HSE06 gives anticotunnite Li₂O a calculated band gap of 7.49 eV. Measurements on Li2O (Fm-3m) find an optical gap of 6.6 eV (optical absorption).
r2SCAN+rVV10 gives C₁₀H₁₂N₂O₂ (P1̄) an electron mass (at 19° from [1−10]) of 3.4 m_e, an electron mass (at 8° from [101]) of 11 m_e and an electron mass (at 32° from [11−1]) of 16 m_e.
r²SCAN predicts that Y2Pd4CuGa3 (P-4m2) has a permittivity at 633 nm (ε1) of -11 and a permittivity at 633 nm (ε2) of 12.
r2SCAN+rVV10 predicts that Rb₃Ce₃PaTe₈ (R3̄m) has an electron density of states mass of 22 m_e, an effective density of conduction states at 300 K of 2.5e+21 per cm³, a distance to the next conduction band of its spin of 0.00 eV, a distance to the conduction bottom of the other spin of 0.25 eV, a hole density of states mass of 13 m_e and an effective density of valence states at 300 K of 1.1e+21 per cm³.
HSE06 gives Li₂Mg₂TlGaO₆ (C2) (+1.5% (001) biaxial strain) a calculated band gap of 3.00 eV.
PBEsol gives La₃Mg₄Lu (P4/mmm) (+2.25% (001) biaxial strain) a density of states within about 0.2 eV of the Fermi level of 1.025 states/eV per atom, an energy relative to the unstrained cell of 3.664 meV/atom and a mean in-plane stress, positive in tension of 0.828 GPa.
r2SCAN+rVV10 predicts that CsRb₂YCl₆ (P2₁/c) has an electrons per atom (filled shells, Cs 5p) of 6.0, a band centre from the valence band top (filled shells, Cs 5p) of -5.91 eV, an electrons per atom (filled shells, Rb 4p) of 6.0, a band centre from the valence band top (filled shells, Rb 4p) of -8.35 eV, an electrons per atom (filled shells, Y 4d) of 1.6 and an electrons per atom (filled shells, Cl 3p) of 5.6.
r²SCAN predicts that a neutral N vacancy in Y₃GaN (Cmcm) (supercell size: 30 atoms, reference: pure elements) has a defect formation energy of 4.17 eV.
r2SCAN+rVV10 with HSE06 band edges predicts that substitutional Re on the Mo site in WMoS₄ (P3̄m1) has a zero phonon line (hole capture at charge 0) of 0.89 eV, a relaxation energy (hole capture at charge 0) of 0.25 eV, a mean phonon energy (hole capture at charge 0) of 22 meV, a lower bound on the Huang Rhys factor (hole capture at charge 0) of 11.3, a classical barrier to nonradiative capture (hole capture at charge 0) of 0.41 eV and an emission peak if radiative (hole capture at charge 0) of 0.64 eV.
PBE0 predicts that Ba5(BO3)3Br (C2221) has a net moment of 0.00 μB per atom.
r2SCAN+U gives columbite-type NiV₂O₆ (Pbcn) a net moment of 0.22 μB per atom.
HSE06 + spin-orbit coupling predicts that electrons in the conduction band of GaAlP₂ (P4̄m2) has a Seebeck coefficient at 900 K (doping 1e+18 per cm³) of -659 μV/K, a Seebeck coefficient at 900 K (doping 1e+19 per cm³) of -461 μV/K, a Seebeck coefficient at 900 K (doping 1e+20 per cm³) of -269 μV/K and a Seebeck coefficient at 900 K (doping 1e+21 per cm³) of -114 μV/K.
r²SCAN predicts that Al₂SiS (I4̄2d) has an electron Frohlich coupling of 0.321, an electron polaron binding of 16 meV, an electron polaron mass of 0.41 m_e, a hole Frohlich coupling of 0.426, a hole polaron binding of 21 meV and a hole polaron mass of 0.68 m_e.
r2SCAN with HSE06 band edges gives substitutional Li on the Cd site in Cd₂ZnS₃ (Imm2) a unpaired electrons (charge +1) of 0.00, a unpaired electrons (charge 0) of 1 and a unpaired electrons (charge -1) of 0.00.
r2SCAN with HSE06 band edges gives substitutional Zr on the Sc site in ScVO₄ (Cmcm) (remark: further charges may be stable) a transition level above valence band (+1/0) of 3.74 eV and a transition level below conduction band (+1/0) of 0.89 eV.
PBEsol predicts that CsRbCaFI₃ (Imm2) has a lowest optical phonon at the zone centre (negative if imaginary) of 23.79 cm⁻¹, a mean electronic relative permittivity of 3.202 and a long-wavelength refractive index (mean over directions) of 1.789.
r2SCAN+rVV10 predicts that Na₃NpSn₂Se₆ (C2/m) has a largest spin moment within a sphere of 3.08 μB.
PBEsol+SOC predicts that Ag₆ZnGa (P6̄m2) (remark: doubtful: the k-mesh, or the interpolation on it, may be too coarse) has a density of states within about 0.2 eV of the Fermi level of 0.295 states/eV per atom.
r2SCAN+rVV10 shifted to the HSE06 gap predicts that Rb2TlGaBr4 (P2/m) has a refractive index at long wavelengths of 1.89, an electronic permittivity of 3.57, a refractive index at 589 nm of 1.95, a birefringence at long wavelengths of 0.020, a birefringence at 589 nm of 0.022 and a Abbe number of 20.
r2SCAN+rVV10 predicts that Ba₂MgUTe₅ (Cmc2₁) has a mean Bader basin volume (Ba) of 28.8 Å³, a mean Bader basin volume (Mg) of 7.4 Å³, a mean Bader basin volume (U) of 23.1 Å³ and a mean Bader basin volume (Te) of 47.4 Å³.
r²SCAN predicts that Y₂Cu₃Zn₄ (Fmmm) has a plasma frequency of 4.29 eV, a rms Fermi velocity of 5.83 ×10⁵ m/s, a resistivity times mean free path of 16.4 ×10⁻¹⁶ Ω m², a lowest plasma frequency of 3.63 eV, a highest plasma frequency of 4.74 eV and a resistivity times mean free path along best axis of 13.9 ×10⁻¹⁶ Ω m².
r²SCAN gives Ca₂PdPt₃Ge₄ (P4̄m2) a calculated band gap with spin-orbit coupling of 0.00 eV.
r²SCAN predicts that La₂CuTi₃O₁₀ (I4̄m2) has a shear modulus of 76.2 GPa, a Young's modulus of 195 GPa, a Poisson ratio of 0.28, a density of 5.59 g/cm³, a hydrostatic bulk modulus of 134 GPa and a universal anisotropy index of 1.1.
r²SCAN predicts that L12 Pt3In (Pm-3m) (+3.6% uniaxial strain along [001], other dimensions held) has a lowest optical phonon at the zone centre (negative if imaginary) of 83.32 cm⁻¹.
GFN1-xTB (tight binding) predicts that MgBi₂Te₄ (R3̄m) (applied [0001]–[11̄00] shear of +3.6%) has a lowest optical phonon at the zone centre (negative if imaginary) of 24.11 cm⁻¹.
HSE06 gives delafossite AgInO2 (R-3m) a calculated least direct gap of 2.54 eV, a calculated band gap with spin-orbit coupling of 1.62 eV, a density of 7.14 g/cm³ and an energy above competing phases of -30 meV/atom. When AgInO2 (R-3m) is measured, the smallest direct gap is 3.0 eV (3-layer polytype, powder, diffuse reflectance) and the optical gap is 1.9 eV (optical onset).
r²SCAN predicts that CaNi₂Zn₁₀ (Fmmm) has an elastic constant (C44) of 70.3 GPa, an elastic constant (C55) of 25.3 GPa and an elastic constant (C66) of 43.6 GPa.
vdW-DF2 gives Pd₈SbSe₂ (C2/m) a density of states within about 0.4 eV of the Fermi level of 0.533 states/eV per atom.
SevenNet-l3i5 (machine-learned potential) gives V₂OF₅ (C2) (-1.2% (001) biaxial strain) a volume of 13.6 Å³ per atom.
r2SCAN + spin-orbit coupling gives Ti₆Mn₅Au (Immm) a magnetic hardness parameter of 0.97, a bound on the energy product of 34 kJ/m³ and a spin magnetisation of 0.41 T.
r2SCAN+rVV10 predicts that TlCa2PuCl8 (P2/m) has an electron mass (at 17° from the normal to the ab plane) of 13 m_e.
r2SCAN+rVV10 gives C14H15N3O5S2 (P1) an electrons per atom (filled shells, N 2p) of 3.3, a band centre from the valence band top (filled shells, N 2p) of -6.09 eV, an electrons per atom (filled shells, S 3p) of 2.7 and a band centre from the valence band top (filled shells, S 3p) of -3.69 eV.